ZrSiO4 (I41/amd): calculated and measured properties

Heat capacity at 300 K. Calculations give 100.2 J/(K mol ZrSiO4) with r2SCAN, quasi-harmonic to first order, at constant pressure, with the electrons' part, if any, 101 J/(K mol ZrSiO4) with GGA-PBEsol, 99.66 J/(K mol ZrSiO4) with LDA, 98.4 J/(K mol ZrSiO4) with a learned potential, quasi-harmonic to first order, at constant pressure, on a structure that the potential relaxed and DFT didn't, 101.4 J/(K mol ZrSiO4) with PBEsol, quasi-harmonic to first order, at constant pressure, with the electrons' part, if any, 99.42 J/(K mol ZrSiO4) with r²SCAN, 98.4 J/(K mol ZrSiO4) with a learned potential, quasi-harmonic to first order, at constant pressure, without any electrons' part, on a structure that the potential relaxed and DFT didn't, 99.6 J/(K mol ZrSiO4) with first-order quasi-harmonic phonons in HSE06 (with r2SCAN's k-mesh correction) and 101.5 J/(K mol ZrSiO4) with PET-OMAD-S (machine-learned potential). Experiment gives 101 J/(mol K) (heat capacity, zircon) and 98.4 J/(mol K) (heat capacity, zircon, 298 K).

Formation energy. Calculations give -3.091 eV/atom with SevenNet-l3i5 (machine-learned potential), -3.252 eV/atom with GGA-PBEsol, -3.457 eV/atom with r2SCAN+D3, -3.385 eV/atom with HSEsol, -3.275 eV/atom with MACE-MPA-0 (machine-learned potential), -3.426 eV/atom with r²SCAN, -3.431 eV/atom with LAK, -3.286 eV/atom with HSE, -2.925 eV/atom with RPBE, -3.116 eV/atom with GGA-PBE, -3.216 eV/atom with vdW-DF, -3.457 eV/atom with r2SCANh, -3.564 eV/atom with LDA and -3.299 eV/atom with PBE0. Experiment gives -2033.4 kJ/mol, or -3.5125 eV/atom (formation enthalpy, zircon), -2033.4 kJ/mol, or -3.5125 eV/atom (formation enthalpy, zircon, 298 K) and -2024 kJ/mol, or -3.496 eV/atom (formation enthalpy, 298 K, NIST-JANAF thermochemical tables).

Shear modulus. Calculations give 100 GPa with revPBE+D3, 108 GPa with PBE0, 106.7 GPa with LDA, 93.3 GPa with revPBE, 103 GPa with SCAN, 96.9 GPa with GGA-PBE, 90.5 GPa with SevenNet-0 (machine-learned potential), 107 GPa with HSE, 95.2 GPa with BLYP, 94.02 GPa with MACE-MPA-0+D3(BJ) (machine-learned potential), 101.6 GPa with GGA-PBEsol, 101 GPa with rev-vdW-DF2, 111 GPa with HSE06+D3 and 106 GPa with r²SCAN. Experiment gives 109.3 GPa (single crystal, 295 K, Voigt-Reuss-Hill average of measured adiabatic elastic constants) and 109 GPa (zircon, single crystal, 298 K, isotropic average, nonmetamict).